Simulation summary

Task: estimate the PBEsol result for NbMn8Ni3 (P3m1).
Answer: volume 11 Å³/atom

Task: estimate the r²SCAN+SOC result for holes in C6H4Ag2N4 (P21/c).
Answer: Seebeck coefficient at 600 K (doping 1e+18 per cm³) 752 μV/K, Seebeck coefficient at 600 K (doping 1e+19 per cm³) 554 μV/K, Seebeck coefficient at 600 K (doping 1e+20 per cm³) 357 μV/K and Seebeck coefficient at 600 K (doping 1e+21 per cm³) 179 μV/K

Task: estimate the r2SCAN result for CdPtSn2O6 (Cmmm) (at 1.5 GPa).
Answer: volume 12 Å³/atom

Q: What does r²SCAN+SOC give for holes in AlSiSe3 (P-31m)?
A: The Seebeck coefficient at 300 K (doping 1e+18 per cm³) is 677 μV/K, the Seebeck coefficient at 300 K (doping 1e+19 per cm³) is 478 μV/K, the Seebeck coefficient at 300 K (doping 1e+20 per cm³) is 281 μV/K and the Seebeck coefficient at 300 K (doping 1e+21 per cm³) is 89 μV/K.

Task: estimate the r2SCAN result for Mn3Co4As (I4/mmm).
Answer: wavelength (dip in reflectance) 750 nm and reflectance (dip in reflectance) 39 %

Task: estimate the HSE06 result for a neutral Mn monovacancy in CrMn2C (Cmcm) (24-atom cell, from the pure elements) (remark: doubtful: it includes the strain energy of another functional's geometry).
Answer: formation energy 0.1 eV

Task: estimate the SG4 result for δ-AuSn (P63/mmc).
Answer: volume 22 Å³/atom
In experiments on AuSn (P63/mmc), the volume is 22.35 Å³/atom (diffraction).

Q: What does r²SCAN+U give for NiP3O9 (P212121)?
A: The mean Bader charge (Ni) is 1.66 e, the mean Bader charge (P) is 3.88 e and the mean Bader charge (O) is -1.48 e.

Task: estimate the r²SCAN+rVV10 result for Pd(AsF6)Cl (P1).
Answer: nearest neighbours (As–F) 1.70 Å, nearest neighbours (Pd–F) 2.07 Å and nearest neighbours (Pd–Cl) 2.31 Å

Q: What does r²SCAN+SOC give for orthorhombic tantalum nickel selenide (remark: The undoped crystal's own electrons and holes change the coefficient by 10 μV/K or more up to 10²⁰ per cm³ at 300 K, up to 10²¹ at 600 K and up to 10²¹ at 900 K, and the second set's often at heavier doping and lower temperature too. Those values, of which some even have their sign reversed, hang on the overlap, and on giving electrons and holes the same relaxation time. r2SCAN can close a real gap)?
A: The undoped Seebeck coefficient (600 K) is -16 μV/K and the undoped Seebeck coefficient (900 K) is -27 μV/K.

Q: What does PET-MAD-S 1.6 (machine-learned potential) give for TiZrSn2As2 (P4mm) (on the lattice of TiZrSn2Sb2)?
A: The lowest optical phonon at the zone centre (negative if imaginary) is -32.32 cm⁻¹.

Task: estimate the HSE06 result for a defect pair of a substitutional C impurity at the As site and a substitutional Si impurity at the B site in cubic boron arsenide (F-43m).
Answer: binding energy (positive if they attract) (Fermi level at the valence band's top) 1.61 eV, binding energy (positive if they attract) (Fermi level at mid-gap) 1.61 eV, binding energy (positive if they attract) (Fermi level at the conduction band's bottom) 1.61 eV and binding energy (positive if they attract) (between neutral defects) 3.44 eV

Task: estimate the HSE06 result for a substitutional Sn impurity at the Bi site in Ca5Bi3F (I4/mcm) (site 4a at 0 0 0.25).
Answer: transition level above valence band (0/-1) 0.00 eV and transition level below conduction band (0/-1) 0.42 eV

Task: estimate the r²SCAN+rVV10 result for C3H9ClN4O7 (P-1).
Answer: nearest neighbours (H–O) 0.97 Å, nearest neighbours (H–N) 1.03 Å, nearest neighbours (C–H) 1.09 Å, nearest neighbours (O–N) 1.21 Å, nearest neighbours (C–C) 1.50 Å and nearest neighbours (H–Cl) 2.13 Å

Task: estimate the r2SCAN result for Ba2GdNbO6 (Fm-3m).
Answer: field gradient Vzz (Ba) 0.00 ×10²¹ V/m², field gradient Vzz (Gd) 0.00 ×10²¹ V/m², field gradient Vzz (Nb) 0.00 ×10²¹ V/m², field gradient Vzz (O) -1.41 ×10²¹ V/m², field gradient's asymmetry (O) 0.00 and quadrupole coupling size (O) 0.871 MHz

Task: estimate the r2SCAN result for the (100) surface of Rh2Sb (Pnma) (5.7 Å film).
Answer: mean distance to the nearest neighbour 2.582 Å, distance between the film's outermost nuclei 4.188 Å and shortest distance between two atoms 2.513 Å

Q: What does r2SCAN give for AgGa2Al5 (I4/mmm)?
A: The unscreened plasma energy of free electrons is 8.50 eV, the lowest plasmon is 15.16 eV, the plasmonic quality −ε1/ε2 at 633 nm is 1.7, the sunlight absorbed by an opaque piece is 12 %, the daylight through a 10 nm film is 9 % and the width of hyperbolic range is 0.00 eV.

Q: What does DD-r²SCANH with spin-orbit coupling give for WTeS (Cmc21)?
A: The excess of the least direct gap over the band gap by DD-r2SCANH is 0.31 eV.

Q: What does r2SCAN give for PdAsO4 (Pnc2)?
A: The theoretical least direct gap is 0.11 eV.

Q: What does r²SCAN+rVV10 give for CH6N2 (P21/c)?
A: The highest phonon frequency is 3499 cm-1, the highest longitudinal phonon frequency at gamma is 3499 cm-1, the mean phonon frequency is 1360 cm-1, the Debye temperature of the mean phonon frequency is 2608 K, the widest phonon gap is 1247 cm-1 and the zero point energy is 252.8 meV/atom.

Q: What does r2SCAN give for CaCu (Cmcm) (remark: without LO-TO splitting)?
A: The highest zone-center phonon is 200 cm-1.

Task: estimate the r²SCAN+rVV10 result for Sn2SiS4 (P21/c).
Answer: elastic constant (C46) 1.8 GPa

Q: What does r2SCAN give for the (10-10) surface of Hf6FeGa2 (P-62m) (Hf termination above Ga)?
A: The work function is 3.9 eV.

Task: estimate the r2SCAN result for Pt4AuZn (P4/mmm).
Answer: states at Fermi level with spin-orbit coupling 0.64 per eV per atom